Measurements on HfS2 (1T, P-3m1) find a highest zone-centre phonon of 337.4 cm⁻¹ (single crystal, 300 K, Raman scattering). With r2SCAN+rVV10, we obtain for cubic hafnium(IV) sulfide (space group Pa-3) (remark: without LO-TO splitting) a highest phonon wavenumber at q = 0 (without LO–TO splitting) of 360 cm^-1.
With PET-OMat-S (machine-learned potential), we obtain for orthorhombic TaMoN2 (space group Pmm2) (remark: without LO-TO splitting) a highest phonon wavenumber at q = 0 (without LO–TO splitting) of 619 cm^-1.
With DFT (PBE), we obtain for NbMo2 (space group I4/mmm) (remark: without LO-TO splitting) a highest phonon wavenumber at q = 0 (without LO–TO splitting) of 256 cm^-1.
With DFT (r2SCAN), we obtain for tetragonal ordered Ta0.5Nb0.5W (space group P4/mmm) (remark: without LO-TO splitting) a highest phonon wavenumber at q = 0 (without LO–TO splitting) of 240 cm^-1.
With PET-OMat-S (machine-learned potential), we obtain for tetragonal RuNiSi2 (space group P4/mmm) (remark: without LO-TO splitting) a highest phonon wavenumber at q = 0 (without LO–TO splitting) of 434 cm^-1.
With DFT (r2SCAN), we obtain for cubic CsNaHfF6 (space group F-43m) (remark: without LO-TO splitting) a highest phonon wavenumber at q = 0 (without LO–TO splitting) of 583 cm^-1.
Calculations on tetragonal PbZnS2 (space group P-4m2) with DFT (PBEsol) (remark: without LO-TO splitting) yield a highest phonon wavenumber at q = 0 (without LO–TO splitting) of 283 cm^-1.
Calculations on cubic LiRhAl2 (space group Fm-3m) with PET-OMAD-S (machine-learned potential) (remark: without LO-TO splitting) yield a highest phonon wavenumber at q = 0 (without LO–TO splitting) of 446 cm^-1.
With DFT (PBE), we obtain for trigonal Ga2AlPAs2 (space group P3m1) (biaxial ε_∥ = -1%, (0001) plane) (remark: without LO-TO splitting) a highest phonon wavenumber at q = 0 (without LO–TO splitting) of 417 cm^-1.
Calculations on BiScInN3 (space group I4mm) with PET-MAD-S 1.6 (machine-learned potential) (remark: without LO-TO splitting) yield a highest phonon wavenumber at q = 0 (without LO–TO splitting) of 546 cm^-1.
Calculations on orthorhombic HfZrTi2N4 (space group Cmmm) with PET-OMat-S (machine-learned potential) (remark: without LO-TO splitting) yield a highest phonon wavenumber at q = 0 (without LO–TO splitting) of 625 cm^-1.
With MACE-MPA-0 (machine-learned potential), we obtain for tetragonal Ta2WRu (space group P4/mmm) (remark: without LO-TO splitting) a highest phonon wavenumber at q = 0 (without LO–TO splitting) of 195 cm^-1.
With DFT (r2SCAN), we obtain for rhombohedral KBi2VO6 (space group R3) (remark: without LO-TO splitting) a highest phonon wavenumber at q = 0 (without LO–TO splitting) of 754 cm^-1.
Measurements on LaAgSb2 (P4/nmm) at ambient pressure find a highest zone-centre phonon of 151 cm⁻¹ (single crystal, 295 K, Raman). Calculations on tetragonal LaAgSb2 (space group P4/nmm) (P = 2 GPa) with PET-OMAD-S (machine-learned potential) (remark: without LO-TO splitting) yield a highest phonon wavenumber at q = 0 (without LO–TO splitting) of 159 cm^-1.
As measured, C (diamond, Fd-3m) has a highest zone-centre phonon of 1332 cm⁻¹ (single crystal, Raman). Calculations on C (space group R-3m) with GFN1-xTB (tight binding) (remark: without LO-TO splitting) yield a highest phonon wavenumber at q = 0 (without LO–TO splitting) of 1502 cm^-1.
Calculations on cubic LiGaSi (space group F-43m) with DFT (PBEsol) (remark: without LO-TO splitting) yield a highest phonon wavenumber at q = 0 (without LO–TO splitting) of 362 cm^-1.
Measurements on AlN (F-43m) find a highest zone-centre phonon of 646 cm⁻¹ (film, infrared spectroscopic ellipsometry). Calculations on rock-salt aluminium nitride with DFT (PBE) (remark: without LO-TO splitting) yield a highest phonon wavenumber at q = 0 (without LO–TO splitting) of 452 cm^-1.
Calculations on orthorhombic Cs2HfO3 (space group Cmcm) with r2SCAN+rVV10 (remark: without LO-TO splitting) yield a highest phonon wavenumber at q = 0 (without LO–TO splitting) of 709 cm^-1.
With r2SCAN+rVV10, we obtain for rhombohedral SrSb2S4 (space group R-3m) (remark: without LO-TO splitting) a highest phonon wavenumber at q = 0 (without LO–TO splitting) of 283 cm^-1.
With DFT (PBEsol), we obtain for trigonal CaCd2P2 (space group P-3m1) (remark: without LO-TO splitting) a highest phonon wavenumber at q = 0 (without LO–TO splitting) of 254 cm^-1.
Experiment gives NaCl (Fm-3m) a highest zone-centre phonon of 164 cm⁻¹ (film, far-infrared transmission). Calculations on common salt (biaxial ε_∥ = +1.5%, (001) plane) with SevenNet-0+D3(BJ) (machine-learned potential) (remark: without LO-TO splitting) yield a highest phonon wavenumber at q = 0 (without LO–TO splitting) of 182 cm^-1.
With DFT (r2SCAN), we obtain for tetragonal NaLi2As (space group I-4m2) (remark: without LO-TO splitting) a highest phonon wavenumber at q = 0 (without LO–TO splitting) of 402 cm^-1.
Calculations on Li2CaPbF6 (space group Fm-3m) with hybrid DFT (HSE06) (remark: without LO-TO splitting) yield a highest phonon wavenumber at q = 0 (without LO–TO splitting) of 497 cm^-1.
As measured, HoVO4 (I41/amd) has a highest zone-centre phonon of 891 cm⁻¹ (Raman). Calculations on tetragonal holmium vanadate (space group I4_1/amd) with DFT (r2SCAN) (remark: without LO-TO splitting) yield a highest phonon wavenumber at q = 0 (without LO–TO splitting) of 921 cm^-1.
With r2SCAN+rVV10, we obtain for orthorhombic Ca2MgN2 (space group Cmc2_1) (remark: without LO-TO splitting) a highest phonon wavenumber at q = 0 (without LO–TO splitting) of 527 cm^-1.
Calculations on tetragonal AgInGeS4 (space group I-4) with DFT (r2SCAN) (remark: without LO-TO splitting) yield a highest phonon wavenumber at q = 0 (without LO–TO splitting) of 379 cm^-1.
With DFT (PBEsol), we obtain for B2 AuZn (remark: without LO-TO splitting) a highest phonon wavenumber at q = 0 (without LO–TO splitting) of 144 cm^-1.
Calculations on Cs2Mo3O10 (space group C2/c) with DFT (r2SCAN) (remark: without LO-TO splitting) yield a highest phonon wavenumber at q = 0 (without LO–TO splitting) of 982 cm^-1.
Calculations on AlB2-type hafnium diboride (space group P6/mmm) (P = 5 GPa) with DFT (PBEsol) (remark: without LO-TO splitting) yield a highest phonon wavenumber at q = 0 (without LO–TO splitting) of 839 cm^-1.
With DFT (LDA), we obtain for cubic NaHg2 (space group Fd-3m) (constrained to the NaAg2 lattice) (remark: without LO-TO splitting) a highest phonon wavenumber at q = 0 (without LO–TO splitting) of 245 cm^-1.
Calculations on W3Ag (space group Pm-3m) with EAM (force field) (remark: without LO-TO splitting) yield a highest phonon wavenumber at q = 0 (without LO–TO splitting) of 185 cm^-1.
With DFT (PBEsol), we obtain for antifluorite dirubidium telluride (remark: without LO-TO splitting) a highest phonon wavenumber at q = 0 (without LO–TO splitting) of 83 cm^-1.